First-principles data

With r2SCAN meta-GGA, we obtain for NiGe$_{2}$O$_{6}$ (Pnnm) an E$_{f}$ of -1.46 eV atom⁻¹.
With r2SCAN meta-GGA, we obtain for CaNiCu (Imma) an E$_{f}$ of -0.11 eV atom⁻¹.
With r2SCAN meta-GGA, we obtain for Hf$_{2}$Ti$_{4}$AuSb (Pm) an E$_{f}$ of -0.37 eV atom⁻¹.
With r2SCAN meta-GGA, we obtain for YF$_{3}$ (yttrium trifluoride) (P$\bar{3}$c1) an E$_{f}$ of -4.46 eV atom⁻¹. Measurements on YF3 (Pnma) find a formation enthalpy of -1718 kJ/mol, or -4.452 eV per atom (at 298 K).